Simulation summary

1T-HfS<sub>2</sub> (P-3m1, no. 164) / r2SCAN+rVV10 / calculated density: 6.00 g/cc / decomposition energy (negative if stable): -87 meV atom⁻¹ / cohesion energy: 6.09 eV atom⁻¹; vs observed: density = 6 g/cm³ (hexagonal)
CsAlF<sub>4</sub> (I4<sub>1</sub>/a, no. 88) / r2SCAN+rVV10 / calculated density: 3.42 g/cc / decomposition energy (negative if stable): 97 meV atom⁻¹ / cohesion energy: 4.95 eV atom⁻¹
tetragonal RbO<sub>2</sub> / r2SCAN / calculated density: 3.22 g/cc; vs observed: RbO2 (tetragonal, I4/mmm): density = 3 g/cm³ (298 K)
Ba<sub>2</sub>DyTaO<sub>6</sub> (I4/m, no. 87) / r2SCAN / calculated density: 7.85 g/cc / decomposition energy (negative if stable): -86 meV atom⁻¹
Na2S3O10 (C2) / r2SCAN / calculated density: 1.96 g/cc / decomposition energy (negative if stable): 18 meV atom⁻¹ / cohesion energy: 4.19 eV atom⁻¹
LaIr3B2 (P6/mmm) / PBEsol / calculated density: 14.97 g/cc / average nearest-neighbor distance ⟨d<sub>NN</sub>⟩: 2.362 Å / a-axis lattice constant: 5.541 Å / cell parameter along the c axis: 3.075 Å / ⟨d⟩ from the Ir site to its 4 NNs: 2.219 Å; vs observed: a = 5.543, c = 3.116 Å (diffraction)
CaZnAl<sub>3</sub> (I4mm, no. 107) / r2SCAN / calculated density: 3.14 g/cc / decomposition energy (negative if stable): -23 meV atom⁻¹ / cohesion energy: 3.18 eV atom⁻¹ / DOS at the Fermi level: 0.21 per eV per atom
cubic perovskite AgNiF<sub>3</sub> (Pm-3m, no. 221) / r2SCAN / calculated density: 6.08 g/cc / decomposition energy (negative if stable): 17 meV atom⁻¹ / cohesion energy: 3.84 eV atom⁻¹
Al<sub>2</sub>SiO<sub>4</sub>F<sub>2</sub> (Fdd2, no. 43) / r2SCAN / calculated density: 3.47 g/cc / decomposition energy (negative if stable): 52 meV atom⁻¹ / cohesion energy: 6.15 eV atom⁻¹; vs observed: Al2SiO4F2 (topaz, Pnma): density = 3.5 g/cm³
PrOs<sub>2</sub>B<sub>2</sub> (Fddd, no. 70) / r2SCAN / calculated density: 11.87 g/cc / decomposition energy (negative if stable): -54 meV atom⁻¹ / DOS at the Fermi level: 0.35 per eV per atom
Rb<sub>2</sub>MnPdF<sub>6</sub> (Fm-3m, no. 225) / r2SCAN / calculated density: 4.82 g/cc / cohesion energy: 4.01 eV atom⁻¹
K<sub>4</sub>Mn<sub>2</sub>OsAs<sub>4</sub> (I-42m, no. 121) / r2SCAN+rVV10 / calculated density: 4.50 g/cc / cohesion energy: 3.28 eV atom⁻¹